Experiment gives BP (F-43m) a smallest direct gap of 4.25 eV (film, photo- and electroreflectance). When zincblende BP (under biaxial strain of -3.6% in the (111) plane, other dimensions fixed) is calculated with evGW0@PBEsol, the computed smallest direct gap is 3.920 eV. We ran DFT (r2SCAN) on PuPd5 (Cmmm) and found that its plasma frequency is 3.55 eV, its rms Fermi velocity is 3.50 ×10⁵ m/s, its resistivity times mean free path is 19.1 ×10⁻¹⁶ Ω m², its lowest plasma frequency is 3.16 eV, its highest plasma frequency is 3.76 eV and its resistivity times mean free path along best axis is 16.2 ×10⁻¹⁶ Ω m².